Calculated properties

We ran DFT-HSE06 on AgSrSF (Cmme) and found that its calculated minimum vertical gap between the valence and conduction bands is 3.04 eV.
When Nb2NF7 (Ima2) is calculated with DFT-HSE06, the calculated minimum vertical gap between the valence and conduction bands is 2.89 eV.
When ScOI (P4/nmm) is calculated with DFT-HSE06, the calculated minimum vertical gap between the valence and conduction bands is 3.77 eV.
We ran DFT-HSE06 on Cu2S (R-3m) and found that its calculated minimum vertical gap between the valence and conduction bands is 0.75 eV. In experiments on Cu2S (monoclinic low chalcocite, P21/c), the smallest direct gap is 1.47 eV (nanostructure, film, UV-visible reflectance).
We ran rev-vdW-DF2 on ordered Mg0.25Cd0.75Se (I-42m) and found that its calculated minimum vertical gap between the valence and conduction bands is 0.90 eV.
We ran DFT-HSE06 on CsYZnTe3 (Cmcm) and found that its calculated minimum vertical gap between the valence and conduction bands is 2.18 eV.
We ran DFT-HSE06 on ordered Na0.4Li0.6N3 (C2/m) and found that its calculated minimum vertical gap between the valence and conduction bands is 5.18 eV.
We ran DFT-HSE06 on Bi2TeO6 (Cmce) and found that its calculated minimum vertical gap between the valence and conduction bands is 2.91 eV and its calculated band-gap energy (incl. SOC) is 2.86 eV.
We ran DFT-HSE06 on AlZn2SbTe2 (Imm2) and found that its calculated minimum vertical gap between the valence and conduction bands is 2.25 eV.
When SnPoF6 (Fm-3m) is calculated with DFT-r2SCAN, the calculated minimum vertical gap between the valence and conduction bands is 2.57 eV.
We ran HSE06+D3 on ZrNa2Cl6 (P-31m) and found that its calculated minimum vertical gap between the valence and conduction bands is 4.97 eV and its mass density is 2.65 g/cm^3. Experimentally, ZrNa2Cl6 (P-3m1) has a density of 2.43 g/cm³ (298 K).
We ran r2SCAN0 on elpasolite ScNaK2F6 and found that its calculated minimum vertical gap between the valence and conduction bands is 10.55 eV, its mass density is 2.91 g/cm^3 and its E_compound − E_competing phases is -26 meV atom⁻¹.
When NbNaO3 (phase Q) is calculated with DFT-HSE06, the calculated minimum vertical gap between the valence and conduction bands is 3.84 eV. When it is measured, the optical gap is 3.52 eV (at an unstated temperature, from a diffuse-reflectance Tauc plot, on a powder).
When Sc2SeS2 (Immm) is calculated with DFT-HSE06, the calculated minimum vertical gap between the valence and conduction bands is 2.54 eV.
We ran r2SCAN+rVV10 on Rb5I3BrCl (I4mm) and found that its calculated minimum vertical gap between the valence and conduction bands is 4.24 eV.
When orthorhombic Ca2Si is calculated with DFT-r2SCAN, the calculated minimum vertical gap between the valence and conduction bands is 0.54 eV. Experimentally, it has a band gap of 0.9 eV (298 K, from conductivity slope or optical absorption edge, not stated which).
We ran r2SCAN0 on MgRa2F6 (I4/mmm) and found that its calculated minimum vertical gap between the valence and conduction bands is 9.99 eV, its mass density is 7.01 g/cm^3 and its E_compound − E_competing phases is 1 meV atom⁻¹.
We ran DFT-HSE06 on RhCuRb2I6 (Fm-3m) and found that its calculated minimum vertical gap between the valence and conduction bands is 0.39 eV.
When Rb3Ga5Al4 (I-4m2) is calculated with DFT-HSE06, the calculated minimum vertical gap between the valence and conduction bands is 0.49 eV.
We ran DFT-r2SCAN on Ag2F3 (Pnma) and found that its calculated minimum vertical gap between the valence and conduction bands is 0.58 eV.
When Li2SiAs2 (Fdd2) is calculated with DFT-r2SCAN, the calculated minimum vertical gap between the valence and conduction bands is 2.00 eV.
When K2VO(P2O7) (P4bm) is calculated with DFT-r2SCAN, the calculated minimum vertical gap between the valence and conduction bands is 2.08 eV.
When K2Pd3S4 (Fddd) is calculated with DFT-HSE06, the calculated minimum vertical gap between the valence and conduction bands is 2.31 eV.
We ran DFT-HSE06 on PbIF (P4/nmm) and found that its calculated minimum vertical gap between the valence and conduction bands is 3.19 eV, its mass density is 6.70 g/cm^3 and its E_compound − E_competing phases is 12 meV atom⁻¹.
When TmTl3TeSe5 (Cm) is calculated with DFT-HSE06 (remark: 4f levels left out), the calculated minimum vertical gap between the valence and conduction bands is 0.88 eV.
When FeLiO2 (Pna2_1) is calculated with DFT-r2SCAN, the calculated minimum vertical gap between the valence and conduction bands is 2.64 eV.
When FeCuKF6 (Cc) is calculated with DFT-HSE06, the calculated minimum vertical gap between the valence and conduction bands is 4.57 eV and the mass density is 3.18 g/cm^3.
We ran DFT-HSE06 on RhPdS2I2 (C2/m) and found that its calculated minimum vertical gap between the valence and conduction bands is 0.79 eV.
When GeICl (Pnma) is calculated with DFT-HSE06, the calculated minimum vertical gap between the valence and conduction bands is 3.25 eV.
We ran DFT-HSE06 on K-dawsonite (KAl(CO3)(OH)2) and found that its calculated minimum vertical gap between the valence and conduction bands is 7.02 eV, its mass density is 2.45 g/cm^3 and its E_compound − E_competing phases is -14 meV atom⁻¹.
We ran DFT-HSE06 on K2PtC4N4 (P2_1/c) and found that its calculated minimum vertical gap between the valence and conduction bands is 5.14 eV, its calculated band-gap energy (incl. SOC) is 4.82 eV, its mass density is 2.67 g/cm^3 and its E_compound − E_competing phases is -11 meV atom⁻¹.
When K2C2O5 (Imm2) is calculated with DFT-HSE06, the calculated minimum vertical gap between the valence and conduction bands is 6.54 eV.